Computed values

Formula & Symmetry & System & experiment & Method & Remark & Theoretical band gap E_g [eV] \\
\hline
K2ErIO6 & R-3m & - & - & HSE06 & 4f levels left out & 4.04 \\
Si3O6I & R-3m, No. 166 & - & - & HSE06 & - & 2.91 \\
MnV4S8 & C2/m, No. 12 & - & - & HSE06 & - & 1.10 \\
Ta2W3C2N3 & P3m1, No. 156 & - & - & HSE06 & - & 0.00 \\
orthorhombic LaTaO4 & - & - & - & PBEsol & - & 3.35 \\
ZrNi4Sb & F-43m, No. 216 & biaxially strained by -1.2% in the (001) plane & - & HSE03 & - & 0.00 \\
Cs2LiHg3F12 & R-3 & - & - & HSE06 & - & 2.30 \\
HfZr3Se6 & C2/m, No. 12 & - & - & HSE06 & - & 0.00 \\
Mg2Zn2S3Te & P3m1, No. 156 & in the Cd2Zn2S3Te lattice & - & LDA & - & 0.00 \\
CuScSnSeS2 & Cmcm, No. 63 & - & - & HSE06 & - & 1.28 \\
Cd3HgTe4 & R3m, No. 160 & +0.75% uniaxial deformation along [1-100] & Cd0.75Hg0.25Te (alloy, F-43m): optical gap = 1.03 eV (film, electrodeposited, annealed at 300 C, optical absorption) & PBEsol+D3(BJ) & - & 0.38 \\
LiHf3N4 & I4/mmm, No. 139 & - & - & r2SCAN & - & 0.00 \\
TiSiO4 & F-43m, No. 216 & biaxially strained by +1.5% in the (001) plane & - & r2SCAN & - & 4.44 \\
trigonal silver fulminate (AgNCO) & R-3 & - & - & CAM-B3LYP & - & 7.27 \\
Y6PdTe2 & Pnma, No. 62 & - & - & r2SCAN+rVV10 & - & 0.00 \\
Rh3NiGa2 & P-3m1, No. 164 & shear strain of +2.25% between the [0001] and [11-20] directions & - & PBEsol+SOC & - & 0.00 \\
Ta3TeI7 & P63mc, No. 186 & nanosheet, number of layers: 1 & - & HSE06+D3(BJ) & - & 1.39 \\
CsKEu2Sb2 & P4mm & - & - & HSE06 & - & 1.29 \\
La0.762Nd0.238AlO3 & Pm-3m, No. 221 & random-alloy phase & - & HSE06 & 4f levels left out & 4.86 \\
Cu3AsTe4 & I-42m, No. 121 & - & - & HSE06 with spin-orbit coupling & - & 0.00 \\
Mg2Zr2Zn & I4/mmm & - & - & N12 & - & 0.00 \\
YScZr6Cu4 & I4mm, No. 107 & - & - & r2SCAN-L & - & 0.00 \\
V4OF11 & C2, No. 5 & - & - & HSE06 & - & 2.03 \\
AgNiS2 & P63/mmc & (11-20) surface, 6.6 Å film & - & r2SCAN & - & 0.00 \\
Cu4PSe8 & P2/c, No. 13 & spin-restricted & - & r2SCAN+rVV10 & - & 0.00 \\
Sc7Hg2Te2 & Imm2, No. 44 & - & - & HSE06 & - & 0.00 \\
LiCaNp2O8 & C2/m, No. 12 & - & - & r2SCAN & - & 0.00 \\
BaTe3 & P-421m, No. 113 & - & - & GW (G0W0@r2SCAN) & - & 1.66 \\
BiHg4Se2Cl5 & P21/c & - & band gap = 2.53 eV (powder, diffuse reflectance) & r2SCAN+rVV10 & - & 2.56 \\
NbW3S8 & R-3m, No. 166 & - & - & PBEsol+DMFT & - & 0.00 \\
Li2MnBr2Cl2 & Cmmm, No. 65 & 1:1 superlattice & - & WC & - & 1.58 \\
Cs2MgGe4 & Imm2, No. 44 & - & - & HSE06 & - & 1.74 \\